compound & symmetry & case & method & remark & result & experiment \\
\hline
HfZrNiRh & F$\bar{4}$3m & - & DFT-r2SCAN & - & wavelength of the reflectance dip 490 nm; reflectivity at the dip wavelength 36 % & - \\
Y$_{6}$NSe$_{3}$S$_{2}$ & C2/m & - & DFT-r2SCAN & - & bandwidth of hyperbolic dispersion 0.53 eV; mean interband ε″ (800–2500 nm) 27 & - \\
W$_{2}$Pd$_{3}$Pt & Pmm2 & - & DFT-r2SCAN & - & CIE L* 80; CIE 1976 a* coordinate 2; color parameter b* 0.00; C* 2 & - \\
CaPd$_{6}$In$_{6}$ & Immm & - & DFT-r2SCAN & - & plasma frequency 4.47 eV; root-mean-square Fermi velocity 4.97 ×10⁵ m/s; ρ·λ 14.3 ×10⁻¹⁶ Ω m²; minimum plasma frequency 3.47 eV; ħω_p (max) 5.85 eV; resistivity scaling figure of merit ρλ for the best axis 9.62 ×10⁻¹⁶ Ω m² & - \\
Pm$\bar{3}$m scandium trialuminide (110)/Im$\bar{3}$m tantalum(110) stack & - & - & r2SCAN+rVV10 & - & W$_{sep}$ 3.49 J m-2; shortest interfacial contact distance 2.61 Å; ΔΦ (ScAl$_{3}$ relative to Ta) -0.844 eV & - \\
CoInTaSe$_{3}$ & P2$_{1}$/m & - & DFT-r2SCAN & - & cobalt 3d occupation number per atom 7.8; mean energy of the filled cobalt 3d states measured from the Fermi level -2.36 eV; indium 5s occupation number per atom 1.8; mean energy of the filled indium 5s states measured from the Fermi level -4.19 eV; indium 5p occupation number per atom 1.1; tantalum 5d occupation number per atom 3.9 & - \\
C3H3BrN2O3 & P21/m & +1% biaxial strain in the (100) plane & MACE-MPA-0+D3(BJ) (machine-learned potential) & - & average volume per atom 13.4 Å^3/atom & - \\
Ag$_{8}$In$_{2}$Sn & C2/m & - & DFT-r2SCAN & - & bandwidth of hyperbolic dispersion 0.00 eV; mean interband ε″ (800–2500 nm) 36 & - \\
rosenhahnite (Ca$_{3}$Si$_{3}$O$_{8}$(OH)$_{2}$) & - & holes in the valence band & HSE06 + SOC & The holes are so heavy that they may hop rather than move in bands, which the calculation assumes & Seebeck coefficient at 900 K and a carrier concentration of 1e+18 cm⁻³ 767 uV/K; Seebeck coefficient at 900 K and a carrier concentration of 1e+19 cm⁻³ 569 uV/K; Seebeck coefficient at 900 K and a carrier concentration of 1e+20 cm⁻³ 370 uV/K; Seebeck coefficient at 900 K and a carrier concentration of 1e+21 cm⁻³ 175 uV/K & - \\
gallium(II) sulfide & C2/m & - & DFT-r2SCAN & - & rigidity modulus 14 GPa; modulus of elasticity 34 GPa & - \\
La$_{2}$CuSi$_{3}$ & Fmmm & - & DFT-r2SCAN & - & mean Bader atomic volume of lanthanum 22.7 Å^3; mean Bader atomic volume of copper 17.8 Å^3; mean Bader atomic volume of silicon 21.8 Å^3 & - \\
ZrSnS$_{3}$ & Pnma & - & r2SCAN+rVV10 shifted to the HSE06 gap & - & theoretical onset–gap separation (E$_{onset}$ − E$_{gap}$) 0.33 eV; photon energy hν at the 10 per micron onset of direct absorption 2.60 eV; optical absorption coefficient for vertical transitions at a wavelength of 589 nm 2.3 per μm; photovoltaic efficiency limit of a 0.5 μm film from direct optical transitions 22.6 % & - \\
Mg$_{8}$RhBi$_{2}$ & C2/m & - & DFT-r2SCAN & - & elastic stiffness C44 17.2 GPa; elastic stiffness C55 8.0 GPa; elastic stiffness C66 7.2 GPa; elastic stiffness C15 -0.4 GPa; elastic stiffness C25 7.0 GPa; elastic stiffness C35 8.4 GPa & - \\
Sc3TlC & Pm-3m & electrons & HSE06 + SOC & - & Seebeck coefficient at 300 K and a carrier concentration of 1e+18 cm⁻³ -43 uV/K; Seebeck coefficient at 300 K and a carrier concentration of 1e+19 cm⁻³ -49 uV/K; Seebeck coefficient at 300 K and a carrier concentration of 1e+20 cm⁻³ -64 uV/K; Seebeck coefficient at 300 K and a carrier concentration of 1e+21 cm⁻³ -43 uV/K & - \\
Ag2ScAlO4 & P2/m & 1 + 1 superlattice & DFT-HSE06 & - & theoretical density 5.886 g cm⁻³; ⟨d$_{NN}$⟩ 1.990 Å; unit cell dimension a 5.302 Å; lattice constant b 3.053 Å; length of lattice vector c 6.389 Å; β (conventional cell) 106.4 deg & - \\
La$_{4}$YSb$_{5}$ & I4/m & - & DFT-HSE06 & - & theoretical band gap in the presence of spin-orbit coupling 0.00 eV & - \\
Ca3TaN3 & Cmcm & - & DFT-r2SCAN & - & lowest optical phonon frequency at Γ (imaginary shown as negative) 32.53 cm⁻¹ & - \\
Y3UO7 & Cmcm & - & r2SCAN+U & - & oxygen 2p occupation number per atom 4.8; occupied O 2p band center relative to the valence band maximum -3.10 eV & - \\
ZrCoZn11 & C2/m & - & DFT-r2SCAN & - & magnetic moment 0.10 Bohr magnetons per atom & - \\
disilicon dinitride oxide & Cmc2$_{1}$ & interstitial O, in the growth environment that most promotes this defect & r2SCAN with HSE06 band edges & further charges may be stable & defect formation energy at the valence band maximum (q = 0) 5.12 eV; defect formation energy at the valence band maximum (q = -1) 8.20 eV; defect formation energy at the valence band maximum (q = -2) 11.09 eV & - \\
In3NSb2 & P3m1 & - & DFT-HSE06 & - & heat of formation 0.25 eV/atom & - \\
TiNbB$_{4}$ & Immm & - & DFT-r2SCAN & - & unscreened Drude plasma frequency ħω_p 6.67 eV; minimum unscreened ħω_p over polarizations 6.47 eV; lowest volume plasmon energy E$_{p}$ 23.09 eV; −ε$_{1}$/ε$_{2}$ at 633 nm 0.39; solar absorptance of an opaque sample 37 %; fraction of daylight transmitted by a 10-nm-thick film 31 % & - \\
BaSrAgBi & F$\bar{4}$3m & - & r2SCAN+rVV10 & - & average electron effective mass 0.14 m0 & - \\
MgSnSi2O6 & C2/c & - & DFT-r2SCAN & - & silicon electric field gradient (V$_{zz}$) -2.90 ×10²¹ V/m²; asymmetry parameter of the electric field gradient at Si 0.38 & - \\
Hf2NiGe & P21/m & - & DFT-r2SCAN & - & interband part of Im ε(ω) at a photon energy of 3 eV 11; interband part of Im ε(ω) at a photon energy of 5 eV 10 & - \\
Ir$_{3}$Si$_{5}$ & P2$_{1}$/c & Ir vacancy defect, Wyckoff position 4e at (0.05, 0.25, 0.26) & r2SCAN with HSE06 band edges & further charges may be stable & (1-/0) thermodynamic transition level above the valence band edge 0.01 eV; (1-/0) thermodynamic transition level below the conduction band edge 1.49 eV; (3-/1-) thermodynamic transition level above the valence band edge 1.20 eV; (3-/1-) thermodynamic transition level below the conduction band edge 0.30 eV & - \\
MgGeN2 & R-3m & - & HSE06@PBE & - & theoretical E$_{g}$ (direct) 4.111 eV & MgGeN2 (Pna21): band gap = 4.28 eV (film, optical transmittance) \\
Tl$_{6}$Br$_{3}$ClF$_{2}$ & C2/m & - & r2SCAN+rVV10 & - & average volume per atom 29.2 Å^3/atom & - \\
MnGe$_{3}$Br$_{8}$ & R$\bar{3}$m & - & r2SCAN+U+rVV10 & - & electron eff. mass (ab plane) 0.33 m0; conduction-band effective mass along c 3.1 m0 & - \\
TaNb2O6 & P21/c & - & DFT-HSE06 & - & magnetic moment 0.00 Bohr magnetons per atom & - \\
CsNaHgSe & P4/nmm & - & r2SCAN+rVV10 & - & NN Na–Se separation 2.91 Å; distance between nearest mercury atoms 3.40 Å; NN Cs–Se separation 3.62 Å & - \\
C14H14I2N2OZn & P-1 & - & evGW0@r2SCAN & - & theoretical E$_{g}$ (direct) 4.364 eV & - \\